DFT results

Formula & Space group & Case & Functional & Result & expt. \\
\hline
tetragonal SnNi$_{2}$La$_{2}$SiN$_{2}$ & P4mm & m/n superlattice, m = 1, n = 1 & SevenNet-0 (machine-learned potential) & G$_{VRH}$ 36.23 GPa; E$_{VRH}$ 99.72 GPa; maximum phonon frequency at Γ (simulation cell) 598.5 cm⁻¹; isotropic Poisson ratio (VRH) 0.376; longitudinal sound velocity v$_{l}$ (polycrystalline) 5.106 km s⁻¹; polycrystalline shear wave velocity 2.276 km s⁻¹ & - \\
trigonal ordered Zn$_{0.5}$Cd$_{0.5}$Se & P3m1 & m/n superlattice, m = 3, n = 3 & PET-MAD-S 1.6 (machine-learned potential) & G$_{VRH}$ 20.52 GPa; E$_{VRH}$ 54.53 GPa; isotropic Poisson ratio (VRH) 0.329; longitudinal sound velocity v$_{l}$ (polycrystalline) 3.849 km s⁻¹; polycrystalline shear wave velocity 1.945 km s⁻¹; Debye characteristic temperature from elastic data 220.0 K & - \\
tetragonal ZnPd$_{2}$MgSr & I$\bar{4}$m2 & - & PET-MAD-S 1.6 (machine-learned potential) & G$_{VRH}$ 23.33 GPa; E$_{VRH}$ 62.54 GPa; elastic tensor component C$_{11}$ 85.41 GPa; elastic tensor component C$_{12}$ 44.20 GPa; elastic tensor component C$_{13}$ 57.96 GPa; elastic tensor component C$_{33}$ 108.0 GPa & - \\
orthorhombic Pd$_{2}$Ni$_{2}$Si & Cmmm & m/n superlattice, m = 1, n = 1 & PET-OMat-S (machine-learned potential) & G$_{VRH}$ 48.27 GPa; E$_{VRH}$ 131.6 GPa; maximum phonon frequency at Γ (simulation cell) 368.8 cm⁻¹; isotropic Poisson ratio (VRH) 0.363; longitudinal sound velocity v$_{l}$ (polycrystalline) 5.080 km s⁻¹; polycrystalline shear wave velocity 2.353 km s⁻¹ & - \\
hexagonal ZnP$_{2}$ & P6$_{3}$/mmc & - & MACE-MPA-0 (machine-learned potential) & G$_{VRH}$ 10.10 GPa; E$_{VRH}$ 28.39 GPa; elastic tensor component C$_{11}$ 91.39 GPa; elastic tensor component C$_{12}$ 46.47 GPa; elastic tensor component C$_{13}$ 24.26 GPa; elastic tensor component C$_{33}$ 79.66 GPa & ZnP2 (P43212): shear modulus 39.3 GPa (by ultrasound, on a single crystal) \\
hexagonal BaHOBr & P6$_{3}$mc & cell parameters taken from SrHOBr & optB88-vdW & G$_{VRH}$ 8.99 GPa; E$_{VRH}$ 25.65 GPa; elastic tensor component C$_{11}$ 67.23 GPa; elastic tensor component C$_{12}$ 59.89 GPa; elastic tensor component C$_{13}$ 42.03 GPa & - \\
CdHe2TiF6 & Fm-3m & - & PBEsol & G$_{VRH}$ 24.93 GPa; E$_{VRH}$ 67.49 GPa; elastic tensor component C$_{11}$ 171.8 GPa; elastic tensor component C$_{12}$ 29.32 GPa; elastic tensor component C$_{44}$ 10.06 GPa & - \\
MgHfFe4 & F-43m & - & PET-OMat-S (machine-learned potential) & G$_{VRH}$ 79.74 GPa; E$_{VRH}$ 192.0 GPa; elastic tensor component C$_{11}$ 198.1 GPa; elastic tensor component C$_{12}$ 62.87 GPa; elastic tensor component C$_{44}$ 89.03 GPa; isotropic Poisson ratio (VRH) 0.204 & - \\